Computed values

At the PBEsol level, a substitutional arsenic impurity at the oxygen site (5-fold site) in cesium rhenium oxide Cs3ReO4 in Imm2, no. 44 (6.25% As doping) (remark: doubtful: differences from other cells or methods may come from unequal k-meshes, smearings or other settings) shows a maximum atom-resolved spin moment of 0.333 μ_B.
According to HSE12, the thallium copper manganese chloride Tl2CuMnCl6 in C2/m, no. 12 (magnetic configuration: parallel) has a maximum atom-resolved spin moment of 4.308 μ_B.
At the MVS level, C10H24Cu2N4O8 in P-1, no. 2 (under an applied pressure of 8 GPa) (remark: not the ground state) shows a maximum atom-resolved spin moment of 0.002 μ_B.
At the HSE06 level, the chromium nitride CrN in I4/mmm, no. 139 (under biaxial strain of +1% in the (110) plane) shows a maximum atom-resolved spin moment of 2.743 μ_B. In experiments on unstrained CrN (orthorhombic antiferromagnetic, Pnma), the ordered moment is 2.36 μB (for Cr, neutron diffraction).
At the HSE06 level, the barium iron tantalum oxide Ba3FeTa2O9 in P-3m1, no. 164 (under biaxial strain of +1.5% in the (0001) plane) shows a maximum atom-resolved spin moment of 3.700 μ_B.
At the HSE06 level, the (001) surface of GdBiO4 in P21/c (11.6 Å film) shows a maximum atom-resolved spin moment of 6.923 μ_B.
According to MS-PBEl, the silver vanadium fluoride Ag3VF7 in Cm, no. 8 has a maximum atom-resolved spin moment of 1.070 μ_B.
At the HSE06 level, the barium uranium nickel oxide Ba2UNiO6 in Fm-3m, no. 225 shows a maximum atom-resolved spin moment of 1.716 μ_B.
According to AM05, the sodium lithium chromium oxide NaLi2CrO4 in I-42m, no. 121 has a maximum atom-resolved spin moment of 0.887 μ_B.
According to HSE03, a 2D sheet of copper chloride CuCl2 (-2.4% in-plane uniaxial strain perpendicular to the shortest lattice vector) has a maximum atom-resolved spin moment of 0.621 μ_B.
According to PBEsol, SbFeO2F2 in C2/c, no. 15 has a maximum atom-resolved spin moment of 3.839 μ_B.
According to LDA, ZrV2Te4 in Cm has a maximum atom-resolved spin moment of 2.320 μ_B.